First-principles data

Crystal  Symmetry  experiment  Method  Remark  Result
YSbO₄  P1̄  -  r²SCAN  -  net spin moment 0.0 μ_B/atom
Y₂NiSe  Cmcm  -  r²SCAN  -  formation enthalpy -1.2 eV/atom
SbN₂F₅  Immm  -  r2SCAN+rVV10  -  ratio of bulk modulus to shear modulus 1.71; speed of sound (longitudinal) 3.12 km/s; shear-wave speed c_s 1.79 km/s; Debye-averaged speed of sound 1.99 km/s; Θ_D 234 K; κ_min 0.58 W/m-K
Y₃Pd₂PtIn₃  P6̄2m  -  r²SCAN  -  compression modulus 99 GPa
Hg₇Cu  I4/mmm  -  GGA-PBEsol  doubtful: the cell is unstable against strain in DFT  C11 59.16 GPa; C12 62.85 GPa; C13 48.05 GPa; C33 47.06 GPa; C44 -15.38 GPa
A15 Ta₃Au  Pm3̄n  band gap = 0 eV (A15, a metal, no gap)  r²SCAN  -  calculated E_gap 0.0 eV
alpha-U₂N₃  -  volume = 15.31 Å³/atom (diffraction)  r²SCAN  -  V/N 15 Å^3/atom
Sr₈MgPd₂  C2/m  -  r²SCAN  -  strontium 4d density of states at the Fermi energy per eV per strontium atom 0.87; palladium 4d density of states at the Fermi energy per eV per palladium atom 0.096